Computed values

Q: What does DFT (PBEsol) give for Au5Al [P4/mmm]?
A: The energy of formation is -0.16 eV per atom.

Q: What does r2SCAN+U give for BaSrLaFe$_{2}$O$_{6}$F [P4/nmm, No. 129]?
A: The energy of formation is -2.86 eV per atom.

Task: estimate the r2SCAN with spin–orbit coupling result for electrons in NH$_{4}$In(HPO$_{3}$)$_{2}$ [P6$_{3}$mc, No. 186].
Answer: Seebeck coefficient at 300 K (doping 1e+18 per cm³) -463 μV/K, Seebeck coefficient at 300 K (doping 1e+19 per cm³) -270 μV/K, Seebeck coefficient at 300 K (doping 1e+20 per cm³) -109 μV/K and Seebeck coefficient at 300 K (doping 1e+21 per cm³) -26 μV/K

Q: What does r2SCAN+rVV10 give for La$_{2}$SnO$_{4}$ [P3$_{1}$, No. 144]?
A: The net moment is 0.00 μB per atom.

Q: What does MS1 give for NbRuN$_{2}$ [Pmc2$_{1}$, No. 26]?
A: The density of states within about 0.2 eV of the Fermi level is 0.391 states/eV per atom.

Q: What does r2SCAN+rVV10 give for P6$_{3}$/mmc MoS$_{2}$(0001) on top of Imm2 SrSi$_{6}$N$_{8}$(010)?
A: The work of separation is 0.305 J/m², the shortest distance across is 3.10 Å and the interface dipole is 0.0530 eV.

Task: estimate the an optimally tuned hybrid result for (CH7N4)2(C3H2N8) [P21].
Answer: calculated band gap 8.35 eV

Q: What does r2SCAN+rVV10 with HSE06 band edges give for a copper-on-gallium antisite defect in chalcopyrite CuGaTe$_{2}$ [I$\bar{4}$2d, No. 122] (remark: further charges may be stable)?
A: The transition level above valence band (0/-1) is 0.11 eV, the transition level below conduction band (0/-1) is 1.28 eV, the transition level above valence band (-1/-2) is 0.41 eV and the transition level below conduction band (-1/-2) is 0.98 eV.

Task: estimate the r2SCAN meta-GGA result for a neutral gallium-on-phosphorus antisite defect in CuPt-ordered GaP$_{0.5}$As$_{0.5}$ (28-atom supercell, referenced to the pure elements).
Answer: defect formation energy 2.67 eV

Q: What does r2SCAN meta-GGA give for BaPdO$_{2}$ [Cmcm, No. 63] (calculated at 300 K)?
A: The median free path (heat carriers) is 20 nm, the median speed (heat carriers) is 2.4 km/s and the median lifetime (heat carriers) is 9.6 ps.

Task: estimate the r2SCAN meta-GGA result for Sc$_{2}$RuCu$_{2}$ [I4/mmm, No. 139].
Answer: electrons per atom (filled shells, Sc 3d) 1.9, band centre from the Fermi level (filled shells, Sc 3d) -2.04 eV, electrons per atom (filled shells, Ru 4d) 7.6, band centre from the Fermi level (filled shells, Ru 4d) -2.02 eV, electrons per atom (filled shells, Cu 3d) 9.7 and band centre from the Fermi level (filled shells, Cu 3d) -3.10 eV

Task: estimate the r2SCAN+D3(BJ) result for InAl$_{2}$B$_{2}$As$_{5}$(11$\bar{2}$0) surface [R3m, No. 160] (d$_{slab}$ = 3.8 Å).
Answer: surface energy 0.52 J/m²

Q: What does r2SCAN meta-GGA give for Cu5AlSi [Cmcm]?
A: The mean Bader charge (Cu) is -0.33 e, the mean Bader charge (Al) is 1.60 e and the mean Bader charge (Si) is 0.06 e.

Q: What does r2SCAN meta-GGA give for Ca$_{3}$GaP$_{3}$ [Cmce, No. 64]?
A: The electron density of states mass is 0.53 m_e, the effective density of conduction states at 300 K is 9.7e+18 per cm³, the distance to the next conduction band is 0.41 eV, the hole mass is 0.79 m_e, the hole density of states mass is 0.87 m_e and the effective density of valence states at 300 K is 2e+19 per cm³.

Task: estimate the PBEsol+DMFT result for CaMnBr$_{5}$Cl [P1, No. 1].
Answer: largest lasting moment of a d shell in the paramagnet 3.399 μB and largest instantaneous moment of a d shell 3.602 μB

Task: estimate the DFT (PBEsol) result for PbAuF$_{5}$ [P$\bar{1}$, No. 2] (remark: doubtful).
Answer: mean electronic relative permittivity 3.709 and long-wavelength refractive index (mean over directions) 1.926

Task: estimate the r2SCAN+rVV10 with HSE06 band edges result for F-43m GaP(100) on P4/nmm SnO(001).
Answer: valence offset (film less substrate) 0.15 eV and conduction offset (film less substrate) 2.12 eV

Task: estimate the r2SCAN meta-GGA result for Pd$_{8}$InAl$_{2}$ [C2/m, No. 12].
Answer: mean interband ε2 from 800 to 2500 nm 31

Task: estimate the DFT (PBEsol) result for Ca2PtSn [Cmc21].
Answer: density of states within about 0.2 eV of the Fermi level 0.344 states/eV per atom

Q: What does r2SCAN meta-GGA give for La$_{5}$PtGa$_{3}$P [Imm2, No. 44]?
A: The energy of formation is -0.98 eV per atom.

Experiment gives BiFeO3 (R3c) a refractive index of 2.6 (film, at 635 nm, approximate, on quartz, grown at 700 °C, transmission). Experiment gives BiFeO3 (rhombohedral 3m perovskite, R3c) a refractive index of 2.836 (film, 47 nm, at 800 nm, in the basal plane, spectroscopic ellipsometry).
Task: estimate the r2SCAN+U shifted to the HSE06 gap result for BiFeO3 [P4mm].
Answer: refractive index at 589 nm (across c) 2.50 and refractive index at 589 nm (along c) 2.44

Q: What does HSE06 hybrid DFT give for C$_{7}$H$_{3}$Cl$_{2}$N [C2/m, No. 12]?
A: The calculated band gap is 4.12 eV.

Q: What does r2SCAN+rVV10 give for P2$_{1}$/c Co$_{2}$Al$_{9}$(001) on top of Fdd2 Ba$_{3}$P$_{4}$(110)?
A: The shortest distance across is 2.18 Å.

Q: What does r2SCAN meta-GGA give for SiGe [P4122]?
A: The lattice constant a is 5.552 Å and the lattice constant c is 5.551 Å.